Compound & Space group & Case & expt. & Theory & Remark & Formation energy [eV atom⁻¹] \\
\hline
monoclinic MgSbS2Br & C2/m & - & - & rev-vdW-DF2 & - & -0.96 \\
orthorhombic WTiCSi & Pmm2 & - & - & PBEsol & - & -0.20 \\
rhombohedral Ca3Ni8Rh & R-3m & - & - & r²SCAN & - & -0.16 \\
AgFe2OF5 & Imma & - & - & r2SCAN+U & - & -2.07 \\
Fr2CeI4Br2 & C2/m & - & - & r2SCAN+rVV10 & - & -1.69 \\
rhombohedral GeS & R3m & - & GeS (Pnma): formation enthalpy -69 kJ/mol (298 K) & PBEsol & - & -0.28 \\
orthorhombic WMoCSi & Pmm2 & - & - & LDA & - & -0.02 \\
cubic LuTaOs2 & Fm-3m & spin-paired calculation & - & r²SCAN & - & -0.43 \\
trigonal Mg2CdAs2 & P3m1 & - & - & HSE06 & - & -0.52 \\
rhombohedral K2AuSb & R3m & - & - & r2SCAN+rVV10 & - & -0.47 \\
rhombohedral SrNi4 & R-3m & - & - & r²SCAN & - & 0.21 \\
orthorhombic HfPdGe & Pnma & - & - & r²SCAN & - & -0.86 \\
orthorhombic Na4Ag2Se3 & Immm & - & - & HSE06 & - & -0.84 \\
Re2S3Se & - & sheet & - & PET-MAD-S 1.6 (machine-learned potential) & doubtful: the cells may differ in a second way, such as a distortion that only some of them made, so their differences needn't come from the stated change & -0.40 \\
tetragonal Mn4FeIr3H & P4/mmm & - & - & r²SCAN & - & -0.31 \\
δ-AlO(OH) & Pmn21 & - & AlO(OH) (boehmite, Cmcm): formation enthalpy -995.5 kJ/mol (298.15 K) & r2SCAN+rVV10 & - & -2.52 \\
orthorhombic MnFe3B & Pbcm & - & - & r²SCAN & - & -0.09 \\
tetragonal EuIr4B4 & P42/n & - & - & PBE & - & -0.52 \\
MoGeSi & Fdd2 & - & - & PW91 & doubtful: it includes the strain energy of another functional's geometry & -0.12 \\
rhombohedral GaBAsSb & R3m & - & - & PBEsol & - & 0.08 \\
CdCSe3 & R-3c & - & - & PBEsol & - & 0.27 \\
tetragonal Zn2SiO4 & I-42m & - & Zn2SiO4 (R-3): formation enthalpy -1636.7 kJ/mol (298 K) & HSE06 & - & -2.15 \\
tetragonal Fe2ZrSi2 & I4/mmm & - & - & r2SCAN+rVV10 & - & -0.51 \\
cubic Cs2NaCoCl6 & Fm-3m & - & - & PBE & - & -1.44 \\
hexagonal LiBaNbO4 & P63 & - & - & PBE & - & -2.69 \\
GaCl3 & C2/m & - & formation enthalpy -525 kJ/mol, or -1.36 eV/atom (298 K, thermochemical tables) & r2SCAN+D4 & - & -1.35 \\
β-LuAlB4 & - & - & - & PBE & - & -0.48 \\
tetragonal TiF2 & P42/mnm & - & - & r2SCAN+U & - & -3.29 \\
tetragonal Hf8P9Se7 & P4mm & - & - & r2SCAN+rVV10 & - & -1.18 \\
orthorhombic CsMgPdF5 & Imma & - & - & r²SCAN & - & -2.77 \\
NbSe2Br2 & C2/m & - & - & r2SCAN+rVV10 & - & -0.90 \\
hexagonal CeBiThF4 & P63mc & - & - & r2SCAN+U & - & -3.51 \\